LaAl3O6 (C2/c) by G0W0 from r2SCAN => theoretical band gap by G0W0 6.89 eV
Pb3TiO5 (P2_1) by G0W0 from r2SCAN => theoretical band gap by G0W0 3.95 eV
InAl2P3 (Cc) by G0W0 from r2SCAN => theoretical band gap by G0W0 2.59 eV
RbTaNb2O8 (Cmcm), atoms: as cut by G0W0 from r2SCAN => theoretical band gap by G0W0 4.70 eV
Pr(CN2)F (Cmcm) by G0W0 from r2SCAN (remark: 4f levels left out) => theoretical band gap by G0W0 5.14 eV
Sr2CaWO6 (I4/m) by G0W0 from r2SCAN => theoretical band gap by G0W0 5.10 eV [experiment: Sr2CaWO6 (double perovskite, P21/c): band gap 3.51 eV (powder, optical gap quoted from earlier work)]
InSbS (C2/m) by G0W0 from r2SCAN => theoretical band gap by G0W0 1.49 eV